Simulation summary

Experiment gives Al (Fm-3m) a volume of 16.41 Å³/atom (diffraction). When hcp Al in P63/mmc is calculated with PBEsol, the atomic volume is 16.3 Å^3/atom.
We ran PBEsol on VMn2Al in Fm-3m, #225 (remark: doubtful) and found that its atomic volume is 11.8 Å^3/atom.
When Mg3Nb2O8 in C2/m, #12 is calculated with SevenNet-l3i5 (machine-learned potential), the atomic volume is 12.3 Å^3/atom.
When K2Sn3Cl8 in C2/m, #12 is calculated with r2SCAN+rVV10, the atomic volume is 31.4 Å^3/atom.
When CsZnTiCl6 in C2, #5 is calculated with r2SCAN+U+rVV10, the atomic volume is 30.1 Å^3/atom.
When Rb2PdTeS in Imm2, #44 is calculated with rev-vdW-DF2, the atomic volume is 30.5 Å^3/atom.
When CaZrN2 in R-3m is calculated with r²SCAN, the atomic volume is 13.3 Å^3/atom.
When HfMnGe2 in Pbam is calculated with r²SCAN, the atomic volume is 16.0 Å^3/atom.